Calculated properties

formula	symmetry	system	experiment	theory	remark	highest phonon wavenumber at q = 0 (without LO–TO splitting) [cm^-1]
pyrochroite Mn(OH)2	-	-	highest zone-centre phonon = 3625 cm⁻¹ (powder, 295 K, infrared absorption)	r²SCAN+U+rVV10	without LO-TO splitting	3759
Ag2SbAlTe4	I-4	-	-	HSE06	without LO-TO splitting	290
InGa3Sb3As	Pmm2	uniaxial strain ∥ [100]: +0.75%	-	MACE-MPA-0 (machine-learned potential)	without LO-TO splitting	217
ZrPo	P63/mmc	uniaxial strain ∥ [1-100]: +0.5%	-	r²SCAN	without LO-TO splitting	167
CuCd2GaSe4	I-42m	-	-	PBEsol	without LO-TO splitting	228
SrMo3O6(PO4)2	P21/m	-	-	r²SCAN+U	without LO-TO splitting	1165
Ca2LaTaN4	Pmn21	-	-	r²SCAN	without LO-TO splitting	798
InAl3P3Bi	P3m1	at 1.5 GPa	-	r²SCAN	without LO-TO splitting	447
CuGeSbTe	R3m	[0001]–[11-20] shear strain: +1.2%	-	PBEsol	without LO-TO splitting	232
B2NP	P-4m2	at 2 GPa	-	vdW-DF3-opt2	without LO-TO splitting	910
Ir2Co5Ni3	P3m1	-	-	PET-OMat-S (machine-learned potential)	without LO-TO splitting	285
NiPtAg2O4	P2/m	uniaxial strain ∥ [010]: +3%	-	HSE06	without LO-TO splitting	732
ordered HgS0.5Te0.5	P-4m2	+2% (001) biaxial strain	-	r²SCAN	without LO-TO splitting	201
HfTiN	P3m1	-	-	PET-OMat-S (machine-learned potential)	without LO-TO splitting	507
InPS3	Cmc21	-	-	MACE-MPA-0+D3(BJ) (machine-learned potential)	without LO-TO splitting	387
NiSn	P6/mmm	-	-	r²SCAN	without LO-TO splitting	253
palmierite-type Ba3Nb2O8	R-3m	-	-	HSE06	without LO-TO splitting	875
Ca2SeH2	I4/mmm	in the unit cell of Sr2SeH2	-	LDA	without LO-TO splitting	891
RbSnScF6	P1	-	-	PET-MAD-S 1.6 (machine-learned potential)	doubtful; without LO-TO splitting	570
ordered Rb0.8Cs0.2H	R-3m	-	-	r²SCAN+D4	without LO-TO splitting	759
Cu2ZnSiO4	C2/m	-	-	PBE0	without LO-TO splitting	794
MgPtAu2O4	P2/m	-	-	r²SCAN	without LO-TO splitting	649
Ba2BiMnS5	Cmc21	-	-	r²SCAN+rVV10	without LO-TO splitting	359
Zn6ZrO8	Fm-3m	-	-	vdW-DF2	without LO-TO splitting	598
CuInSnTe4	I-4	-	-	MACE-MPA-0 (machine-learned potential)	without LO-TO splitting	170
LiCdInSe3	Cm	+2.4% (001) biaxial strain	-	PBEsol	without LO-TO splitting	373
Ti2Sn	P63/mmc	at 4 GPa	-	r²SCAN	without LO-TO splitting	300
α-O	C2/m	at 4.5 GPa	-	HSE06+D3	without LO-TO splitting	1751
ZrPtPdIn	F-43m	-	-	HSE03	without LO-TO splitting	168
YSeI	Pmmn	-3% (001) biaxial strain, out-of-plane dimension fixed	-	MACE-MPA-0+D3(BJ) (machine-learned potential)	without LO-TO splitting	236
Ca3MgCu2	P4/mmm	+1% (100) biaxial strain	-	r²SCAN	without LO-TO splitting	203
AgMgInSe3	Cm	-	-	PBEsol	without LO-TO splitting	289